Computed values

Sc6Co5Al7 [P63/mcm]
functional: DFT (r2SCAN)
magnetisation: 0.030 T
spin polarisation at Fermi level: -9 %

LaNiPoO6 [C2, monoclinic]
functional: r²SCAN+U
magnetisation: 0.093 T

Hf2MnCo5B2 [P4/mbm]
functional: DFT (r2SCAN)
magnetisation: 0.56 T
spin polarisation at Fermi level: 56 %

C9H11MnN9O2 [C2/c]
functional: r²SCAN+rVV10
magnetisation: 0.19 T

C2H7GdO8S [P-1, triclinic]
functional: r²SCAN+rVV10
magnetisation: 0.47 T

Fe2NiAl [Immm, orthorhombic]
functional: DFT (r2SCAN)
magnetisation: 1.39 T
spin polarisation at Fermi level: -38 %
observed: Fe2NiAl (inverse Heusler, Hg2CuTi type, F-43m): saturation moment per atom 1.115 μB (SQUID magnetometry)

cementite-type tricobalt carbide
functional: DFT (r2SCAN)
magnetisation: 1.27 T
spin polarisation at Fermi level: -60 %

Cs3CeAc2Te6 [C2/m, monoclinic]
functional: r²SCAN+rVV10
magnetisation: 0.022 T

Fe6Rh5Ir [Immm, orthorhombic]
functional: DFT (r2SCAN)
magnetisation: 1.92 T
spin polarisation at Fermi level: -82 %

Cu3RuCl2F6 [C2/m]
functional: DFT (r2SCAN)
magnetisation: 0.20 T
spin polarisation at Fermi level: -100 %

FeRh5Al4 [P4/mmm, tetragonal]
functional: DFT (r2SCAN)
magnetisation: 0.38 T
spin polarisation at Fermi level: -28 %

Fe3Ni6Zn [P2_1/m, monoclinic]
functional: DFT (r2SCAN)
magnetisation: 1.29 T
spin polarisation at Fermi level: -50 %

ZrFe3 [R-3m, rhombohedral]
functional: DFT (r2SCAN)
magnetisation: 1.22 T
spin polarisation at Fermi level: -15 %

VNi2Rh5 [Fmm2, orthorhombic]
functional: DFT (r2SCAN)
magnetisation: 0.35 T
spin polarisation at Fermi level: -28 %

AgRh(PO4)2 [P-1]
functional: DFT (r2SCAN)
magnetisation: 0.16 T
spin polarisation at Fermi level: -69 %

Heusler Rh2MnSn [Fm-3m]
functional: DFT (r2SCAN)
magnetisation: 0.96 T
spin polarisation at Fermi level: 64 %
observed: saturation moment per atom 0.775 μB (Heusler, 5 K)

Cs4AcPa3O12 [Im-3m, cubic]
functional: DFT (r2SCAN)
magnetisation: 0.045 T
spin polarisation at Fermi level: -39 %

Ti5NbMn6 [Immm, orthorhombic]
functional: DFT (r2SCAN)
magnetisation: 0.30 T
spin polarisation at Fermi level: -77 %

Na4Pu3ZrS8 [R-3m, rhombohedral]
functional: DFT (r2SCAN)
magnetisation: 0.51 T
spin polarisation at Fermi level: 100 %

LiTl2MnCl6 [P-3m1]
functional: r²SCAN+U+rVV10
magnetisation: 0.20 T
spin polarisation at Fermi level: 100 %

Nb5CrMn4 [P4/mmm]
functional: DFT (r2SCAN)
magnetisation: 0.062 T
spin polarisation at Fermi level: -27 %

SrGaTeO6 [P-31c, trigonal]
functional: DFT (r2SCAN)
magnetisation: 0.093 T
spin polarisation at Fermi level: -100 %

SrCa2Ag [Pnma, orthorhombic]
functional: DFT (r2SCAN)
magnetisation: 0.037 T
spin polarisation at Fermi level: 16 %

Li2LaNpF8 [I-4, tetragonal]
functional: r²SCAN+U
magnetisation: 0.29 T

Sr2CaGa [I-4, tetragonal]
functional: DFT (r2SCAN)
magnetisation: 0.038 T
spin polarisation at Fermi level: 97 %

CoPdPt2 [R-3m, rhombohedral]
functional: DFT (r2SCAN)
magnetisation: 0.62 T
spin polarisation at Fermi level: -52 %

Co3Ni12Al [P4/mmm]
functional: DFT (r2SCAN)
magnetisation: 0.93 T
spin polarisation at Fermi level: -66 %

CeGdNi2As2 [P-3m1, trigonal]
functional: DFT (r2SCAN)
magnetisation: 0.83 T
spin polarisation at Fermi level: 60 %

NaBaNpBr6 [P-31c, trigonal]
functional: r²SCAN+rVV10
magnetisation: 0.14 T

C16H16CuN2O10 [P-1, triclinic]
functional: r²SCAN+rVV10
magnetisation: 0.028 T

VFe3Ni4 [I4/mmm, tetragonal]
functional: DFT (r2SCAN)
magnetisation: 1.16 T
spin polarisation at Fermi level: -30 %

Ta2FeNi9 [P4/mmm, tetragonal]
functional: DFT (r2SCAN)
magnetisation: 0.39 T
spin polarisation at Fermi level: -25 %